First-principles data

CdZn2As2 in R-3m / r2SCAN+rVV10+SOC / average volume per atom: 21.4 A^3/atom
Ag5CuSe4 in Immm, #71 / r²SCAN / average volume per atom: 20.6 A^3/atom
CsRbOsO4 in I-4, #82 / HSE / average volume per atom: 27.8 A^3/atom
Sr2MgIn2N4 in P4/mmm / r²SCAN / average volume per atom: 21.5 A^3/atom
Ca6Ga5 in Immm / r²SCAN / average volume per atom: 26.4 A^3/atom
PdIn2 in Fm-3m, #225 / TM / average volume per atom: 21.4 A^3/atom
SnGe5C2 in Cmm2, #35 / HSE / average volume per atom: 18.0 A^3/atom
gamma-CuI in F-43m / HSE06+D3 / average volume per atom: 26.5 A^3/atom [measured: volume 27.74 Å³/atom (diffraction)]
ilmenite-type ZnSiO3 in R-3, -0.75% uniaxial strain along [1-100] / r²SCAN / average volume per atom: 8.9 A^3/atom [measured: unstrained ZnSiO3 (C2/c): volume 11.05 Å³/atom (diffraction)]
ScFeRu2C in P4/mmm, #123 / r²SCAN / average volume per atom: 12.9 A^3/atom
Sn2ZrS3Se3 in P3m1, #156, at a pressure of 2 GPa / optPBE-vdW / average volume per atom: 24.1 A^3/atom
Pb2LaBiO6 in C2/m / r²SCAN / average volume per atom: 16.5 A^3/atom
Nb5Ag in Cmmm, -3% uniaxial strain along [100] / GGA-PBEsol / average volume per atom: 17.2 A^3/atom
C16H21ClNRu in P-1, #2 / r2SCAN+rVV10 / average volume per atom: 9.0 A^3/atom
FeRu3Ga12 in Amm2 / GGA-PBEsol / average volume per atom: 16.9 A^3/atom
C2H6N10S2 in P-1, #2, at a pressure of 4.5 GPa / r2SCAN+D3(BJ) / average volume per atom: 9.0 A^3/atom
LiNb3O8 in P2_1/c, #14 / revPBE+D3 / average volume per atom: 11.4 A^3/atom [measured: volume 11.39 Å³/atom (diffraction)]
Mn3C2 in Cmcm, #63 / r²SCAN / average volume per atom: 9.2 A^3/atom
HgAlSiSb3 in P4/nmm, #129 / r2SCAN+rVV10 / average volume per atom: 24.4 A^3/atom
ZrTi2Se6 in P-3m1, #164 / HSE06+D3(BJ) / average volume per atom: 21.4 A^3/atom
FeNpI6 in P-31m, #162 / r2SCAN+U+rVV10 / average volume per atom: 39.6 A^3/atom
RbLaSe2 in R-3m, #166 / GGA-PBEsol / average volume per atom: 33.0 A^3/atom [measured: volume 33.60 Å³/atom (153 K, diffraction)]
Cr2Co3Ir3 in Pm, #6 / r²SCAN / average volume per atom: 12.7 A^3/atom
C14H12CdN8S2 in C2/c, #15 / r2SCAN+rVV10 / average volume per atom: 11.1 A^3/atom
MgGeN2 in R-3m, #166, ε_[11-20] = -1%, uniaxial / PBEsol+D3 / average volume per atom: 9.4 A^3/atom
LiHf2Cl6 in P-31m, #162, at a pressure of 2 GPa / BLYP / average volume per atom: 21.9 A^3/atom
Cu4Sn in I4/m, #87 / MACE-MPA-0 (machine-learned potential) / average volume per atom: 13.9 A^3/atom
Ti8VB18 in P6/mmm / r²SCAN / average volume per atom: 8.4 A^3/atom
LiNbO3-type ZnTiO3 in R3c, +3.6% uniaxial strain along [0001] / r²SCAN / average volume per atom: 10.5 A^3/atom
Cs4RaCl6 in R-3c, #167 / r2SCAN+rVV10 / average volume per atom: 39.2 A^3/atom
SrAu4Al8Si in P4mm, #99 / r²SCAN / average volume per atom: 18.9 A^3/atom
RbTl3Np2Se6 in C2/m / r2SCAN+rVV10 / average volume per atom: 31.1 A^3/atom